Simulation summary

r2SCAN+U+rVV10 run on SnV3Br8 (R-3m) finished: volume = 28.1 Å³/atom
r²SCAN run on SmRh3C (Pm-3m) finished: volume = 14.6 Å³/atom
PET-OMAD-S (machine-learned potential) run on Sn6SSe3Te2 (P3m1) finished: volume = 27.3 Å³/atom
r²SCAN run on SrPt2Ge (Pnma) finished: volume = 19.9 Å³/atom
BEEF-vdW run on VPO5 (P4/nmm), started as P4/nmm finished: volume = 12.7 Å³/atom; vs experimental value: VPO5 (Pnma): volume = 11.87 Å³/atom (diffraction)
r2SCANh run on ScMg3Al5C6 (P31m) finished: volume = 11.9 Å³/atom
r2SCAN+rVV10 run on CdTiSeO6 (P312) finished: volume = 11.4 Å³/atom
r²SCAN run on HgCd5O6 (C2/m) finished: volume = 13.2 Å³/atom
r²SCAN run on ScV2Ge (P4mm) finished: volume = 16.4 Å³/atom
r2SCAN+rVV10 run on CuSc2Te2F4 (Pmm2) finished: volume = 20.5 Å³/atom
optB86b-vdW run on Dy2Sc (P63/mmc) finished: volume = 27.9 Å³/atom
r²SCAN run on Eu6NpO12 (R-3) finished: volume = 14.8 Å³/atom
GGA-PBEsol run on TaAlSi (P3212) finished: volume = 15.3 Å³/atom
GGA-PBEsol run on rhombohedral BaBiO3 (R-3) finished: volume = 16.4 Å³/atom; vs experimental value: volume = 16.58 Å³/atom (diffraction)
GFN1-xTB (tight binding) run on RuCo3Si8 (Cmmm), at 4 GPa finished: volume = 14.0 Å³/atom
HSE run on Sc2(CN2)3 (R-3c) finished: volume = 13.6 Å³/atom